Computed values

Measurements on CaSiN2 (Pbca) find an optical gap of 4.5 eV (at an unstated temperature, by diffuse reflectance). At the WC level, tetragonal CaSiN₂ in I-42d, no. 122 shows a computed smallest direct gap of 4.184 eV.

According to HSE12s, the (100) surface of NaLaTiO4 in P4/nmm (5.6 Å film) has a computed smallest direct gap of 4.423 eV.

At the HSE06 hybrid DFT level, CsMg4PAs2 in P4/mmm shows a computed smallest direct gap of 2.026 eV.

At the B3PW91 level, trigonal TiSi₂C₃ in P3m1, no. 156 (uniaxial strain ε = -2% along [0001]) shows a computed smallest direct gap of 2.521 eV.

At the HSE06 hybrid DFT level, tetragonal LiCd₂GaS₄ in I-42m, no. 121 (-1.5% biaxial strain parallel to (001)) shows a computed smallest direct gap of 3.035 eV, an energy relative to the unstrained cell of 1.625 meV/atom and a mean in-plane stress, positive in tension of -0.772 GPa.

At the RS-DDH level, monoclinic ordered AlP₀.₈Sb₀.₂ in Cm, no. 8 shows a computed smallest direct gap of 1.473 eV.

According to HISS, trigonal Ge₃Ga₃Sb₃SeS₂ in P31m, no. 157 (uniaxial strain ε = -2% along [11-20]) has a computed smallest direct gap of 0.918 eV.